First-principles data

| compound | space group | system | theory | remark | energy of formation [eV/atom] | observed |
|---|---|---|---|---|---|---|
| potassium difluoroiodate | #29 | - | DFT-r2SCAN | - | -1.59 | formation enthalpy = -876.6 kJ/mol (single crystal, 298 K) |
| Pb$_4$SnTe$_5$ | #71 | - | DFT-r2SCAN | - | -0.46 | - |
| AuCa$_2$ | #12 | - | DFT-r2SCAN | - | -0.61 | - |
| RhIn2 | Fm-3m | - | DFT-PBEsol | - | -0.31 | - |
| Cr$_{12}$Cu$_3$Ga$_2$Se$_{24}$ | #119 | - | DFT-r2SCAN | - | -0.76 | - |
| GaGe$_4$La$_2$Ni$_3$ | #115 | - | DFT-r2SCAN | - | -0.69 | - |
| paraelectric LiNbO3 | R-3c | - | DFT-HSE06 | - | -2.63 | LiNbO3 (rhombohedral, R3c): formation enthalpy = -2.782 eV/atom (powder, 298 K, oxide melt solution calorimetry with thermochemical cycle) |
| H$_3$NaO$_6$PoRb$_2$ | #146 | spin-unpolarized | DFT-r2SCAN | - | -1.24 | - |
| Y3Rh2Al9 | Immm | - | DFT-r2SCAN | - | -0.72 | - |
| AlBIn$_2$N$_4$ | #187 | - | vdW-DF3-opt1 | doubtful: it includes the strain energy of another functional's geometry | 0.22 | - |
| GaIrMgTi | #216 | - | DFT (LDA) | - | -0.59 | - |
| Ti$_3$Zn | #223 | - | r²SCAN+D3(BJ)-ATM | - | -0.14 | - |
| CoN$_3$Ti$_6$ | #11 | - | DFT-r2SCAN | - | -1.26 | - |
| ordered CaAl$_{0.5}$Ga$_{0.5}$NbO$_5$ | #5 | - | DFT-r2SCAN | - | -3.02 | - |
| YPtGeSi | Cmcm | - | DFT-r2SCAN | - | -1.01 | - |
| CuCoSnSe4 | Imma | - | DFT-PBEsol | - | -0.30 | - |
| Rb2CaCl2I2 | I4/mmm | - | DFT-r2SCAN | - | -2.24 | - |
| NiO$_5$Ti$_2$ | #15 | - | r²SCAN+U | - | -2.77 | - |
| Al$_2$CrMnV$_4$ | #115 | m/n superlattice, m = 1, n = 1 | DFT-r2SCAN | - | -0.10 | - |
| O$_{20}$Sn$_3$Ti$_7$ | #65 | - | DFT-r2SCAN | - | -2.86 | - |
| CeLa$_2$O$_{13}$Th$_4$ | #1 | - | DFT-r2SCAN | - | -3.98 | - |
| Br$_3$LiNaRb | #12 | - | r²SCAN+rVV10 | - | -1.81 | - |
| Ag$_3$InMg$_2$ | #65 | - | DFT-r2SCAN | - | -0.17 | - |
| AgF$_6$K$_2$Li | #225 | - | DFT-r2SCAN | - | -2.39 | - |